| Crystal | Space group | Case | experimental value | Functional | Remark | Result |
|---|---|---|---|---|---|---|
| Hf₀.₆₄Si₀.₂Zr₀.₁₆O₁.₆₆N₀.₂₃ glass | - | - | - | r²SCAN+rVV10 | a learned potential made the glass | harmonic heat capacity (500 K) 0.381 J/(g K); harmonic heat capacity (600 K) 0.397 J/(g K) |
| Zr6FeIn5 | Immm | - | - | DFT-HSE06 | doubtful: it includes the strain energy of another functional's geometry | formation energy -0.31 eV per atom |
| monoclinic SiTeS | P2₁/c | temperature: 300 K | - | r²SCAN+rVV10 | - | cubic forces at classical thermal displacements percent of harmonic 17; four phonon percent of heat carrying phonons scattering 16; tunnelling percent of conductivity 3 |
| scheelite-type barium molybdate | - | - | bulk modulus 56 GPa (scheelite, high-pressure synchrotron powder X-ray diffraction) | DFT-r2SCAN | - | highest mode slope 3.8 cm-1/GPa; highest mode Gruneisen parameter 0.26; least Gruneisen parameter of modes from 50 cm-1 -0.38; bulk modulus 63 GPa |
| cubic Rb₂CaCdF₆ | Fm-3m | - | - | r²SCAN+D3(BJ) | - | lowest optical phonon at the zone centre (negative if imaginary) -53.80 cm⁻¹; mean electronic relative permittivity 2.176; long-wavelength refractive index (mean over directions) 1.475; birefringence (extraordinary less ordinary index) 0.000 |
| AgRu(SO4)2 | C2/m | - | - | r²SCAN and HSE06 | - | strongest infrared line 883 cm-1; strongest infrared line's intensity 3833 km/mol; total infrared intensity 9957 km/mol; highest polar longitudinal frequency 1282 cm-1 |
| LaPd2As2 | I4/mmm | (103) surface | - | DFT-r2SCAN | - | surface energy 0.67 J/m² |
| rhombohedral BaYbPBr | R3m | - | - | r²SCAN+rVV10 | - | reflectance (450 nm) 23 %; reflectance (550 nm) 22 %; reflectance (633 nm) 21 %; reflectance (650 nm) 20 % |
| B₂O₃–BaO–SiO₂ glass (49.3 mol% B₂O₃, 25.4 mol% BaO, 25.4 mol% SiO₂) | - | - | - | r²SCAN+rVV10 | a learned potential made the glass | harmonic heat capacity (500 K) 0.791 J/(g K); harmonic heat capacity (600 K) 0.850 J/(g K) |
| orthorhombic Ba₂CoO₄ | Pnma | - | Ba2CoO4 (monoclinic, P21/c): ordered moment 2.69 μB (single crystal, for Co, 5 K, single-crystal neutron diffraction) | DFT-HSE06 | - | sizes of the largest moments within atomic spheres (Co) 3.03 μB; sizes of the largest moments within atomic spheres (O) 0.40 μB |
| ScNpZrO6 | P42nm | - | - | DFT-r2SCAN | - | mean electron effective mass 4.80 electron masses |
| tetragonal Hf₃Ge₂(310) surface | P4/mbm | - | - | DFT-PBEsol | - | surface energy 2.11 J/m² |